At the r²SCAN level, PrZn₅ (space group P6/mmm) shows a phonon energy below which half of the resistivity at 77 K lies of 10 meV.
According to HSE06+D3, Ba₂SeO₅ (space group I4mm) has a calculated band gap of 4.0 eV.
According to r²SCAN, CaLa3VO8 (space group Cmcm) has an electrons per atom (filled shells, La 5d) of 1.2, a band centre from the valence band top (filled shells, La 5d) of -1.90 eV, an electrons per atom (filled shells, La 4f) of 0.2, a band centre from the valence band top (filled shells, La 4f) of -1.03 eV, an electrons per atom (filled shells, V 3d) of 3.0 and a band centre from the valence band top (filled shells, V 3d) of -3.98 eV.
According to r²SCAN, Ca2Mn2C2N (space group C2/m) has a plasma frequency of 2.40 eV, a rms Fermi velocity of 4.78 ×10⁵ m/s, a resistivity times mean free path of 43.3 ×10⁻¹⁶ Ω m², a lowest plasma frequency of 0.39 eV, a highest plasma frequency of 4.06 eV and a resistivity times mean free path along best axis of 15.8 ×10⁻¹⁶ Ω m².
According to LDA, chalcopyrite CdSnAs₂ (+0.8% biaxial strain parallel to (110)) has a lowest optical phonon at the zone centre (negative if imaginary) of 45.23 cm⁻¹.
According to r2SCAN+rVV10, NpO2Br (space group P21/m) has a net magnetic moment of 0.0 μB per atom.
At the r²SCAN level, Sc6C2S (space group P-31m) shows a plasma frequency of 2.06 eV, a rms Fermi velocity of 2.05 ×10⁵ m/s, a resistivity times mean free path of 25.7 ×10⁻¹⁶ Ω m², a lowest plasma frequency of 1.94 eV, a highest plasma frequency of 2.27 eV and a resistivity times mean free path along best axis of 22.3 ×10⁻¹⁶ Ω m².
According to r²SCAN, Mg₂LiY (space group P4/mmm) (2/2 SL) has a density of 2.449 g/cm³, a mean distance to the nearest neighbour of 3.117 Å, a lattice constant a of 3.666 Å, a lattice constant c of 14.57 Å, a mean distance from Y to its 8 nearest neighbours of 3.291 Å and a mean distance from Li to its 8 nearest neighbours of 3.056 Å.
At the HISS level, CaCuCN (space group P4/nmm) shows a density of states within about 0.2 eV of the Fermi level of 0.281 states/eV per atom.
At the r²SCAN level, LaTa(PO4)2(SO4) (space group Cc) shows an electron mass (along c) of 2.6 m_e and an electron mass (along b) of 6.6 m_e.
At the r2SCAN+rVV10 level, a film of InGaSb₂(100) [zincblende (110)] on BaSrTi₂O₆(100) [perovskite (110)] shows a work of separation of 0.71 J/m², a shortest distance across of 1.90 Å and an interface dipole of 0.88 eV.
At the r²SCAN level, Ba₂RhZrO₆ (space group Fm3̄m) shows a Curie temperature of 242 K, a mean field temperature of 310 K, a Curie Weiss temperature of 310 K and a magnon bandwidth of 220 meV.
At the SevenNet-l3i5 (machine-learned potential) level, Mg₂Pd (space group I4/mcm) shows a volume of 19 Å³ per atom.
At the G0W0+BSE level, Na₂LiSe₃ (space group Cm) shows a binding energy of the lowest direct exciton of 0.529 eV and an energy of the lowest bright exciton of 2.495 eV.
At the r²SCAN level, CaPdGa₃ (space group I4mm) shows a formation energy of -0.6 eV per atom.
According to r²SCAN, Li₇PaSe₆ (space group R3) has a distance to the next valence band of 0.00 eV.
According to r2SCAN+rVV10, a film of hexagonal MoS₂(0001) on SiC(111)B [F4̄3m] has a work of separation of 0.72 J/m², a shortest distance across of 2.28 Å and an interface dipole of -0.28 eV.
At the r2SCAN+rVV10 level, Cmcm Gd3NbO7(100) on Fm-3m MgS(100), fit 2 shows a work of separation of 0.859 J/m², a shortest distance across of 2.00 Å and an interface dipole of -1.76 eV.
At the r²SCAN level, BiScO3 (space group P21/c) shows a bulk modulus of 82 GPa.
According to PET-MAD-S 1.6 (machine-learned potential), Mg2SeTe (space group R-3m) has a lowest optical phonon at the zone centre (negative if imaginary) of 81.24 cm⁻¹.
According to r2SCAN+rVV10, Ca₂La₄As₃N₂ (space group I4/mmm) has a nearest neighbours (Ca–N) of 2.33 Å, a nearest neighbours (La–N) of 2.46 Å, a nearest neighbours (Ca–As) of 2.94 Å and a nearest neighbours (La–As) of 3.20 Å.
According to r²SCAN, olivine-type Mn₂GeTe₄ (101) has a surface energy of 0.4 J/m².
At the r2SCAN+D3(BJ)-ATM level, Hg3SeTe2 (space group I-4m2) shows a volume of 33 Å³ per atom.
At the HSE level, Cu₂ZnSnS₄ (space group I4̄2m) (under uniaxial strain of +1.5% in the [100] direction) shows a calculated band gap of 1.2 eV.
According to HSE, rutile RuO₂ has a volume of 10 Å³ per atom. Experiment gives it a volume of 10.45 Å³/atom (diffraction).
At the r2SCAN+rVV10 level, Ba₂IrSnN (space group P4/mmm) shows a field gradient Vzz (N) of -5.82 ×10²¹ V/m², a field gradient's asymmetry (N) of 0.00, a quadrupole coupling size (N) of 2.87 MHz and a highest NQR line (N) of 2.16 MHz.
At the r²SCAN level, K₃Ba₂PaO₆ (space group C2/m) shows an energy above hull of 0.0 meV/atom, a cohesive energy of 5.26 eV/atom, a density of 5.09 g/cm³ and a formation energy with spin-orbit coupling of -2.765 eV/atom.
At the r2SCAN with spin–orbit coupling level, electrons in Mg2(PO4)Cl (space group Pna21) shows a Seebeck coefficient at 900 K (doping 1e+18 per cm³) of -529 μV/K, a Seebeck coefficient at 900 K (doping 1e+19 per cm³) of -333 μV/K and a Seebeck coefficient at 900 K (doping 1e+20 per cm³) of -152 μV/K.
According to r2SCAN shifted to the HSE06 gap, NaIrIO6 (space group P312) has a calculated onset above band gap of 0.08 eV, an onset of direct absorption at 10 per μm of 1.70 eV and an efficiency of an ideal solar cell 0.5 μm thick by direct absorption of 24.9 %.
At the r2SCAN+rVV10 level, C₂₁H₁₇NO (space group Pc) shows a nearest neighbours (C–H) of 1.08 Å, a nearest neighbours (C–O) of 1.24 Å, a nearest neighbours (C–N) of 1.35 Å and a nearest neighbours (C–C) of 1.39 Å.
According to r²SCAN, Sr₂Ni₄InAs₃ (space group P4̄m2) has a width of hyperbolic range of 0.00 eV and a mean interband ε2 from 800 to 2500 nm of 25.
At the r²SCAN level, W₂N (space group P6₃/mmc) (at 300 kelvin) shows a frequency below which heat is carried (50%) of 134 cm-1 and a frequency below which heat is carried (90%) of 185 cm-1.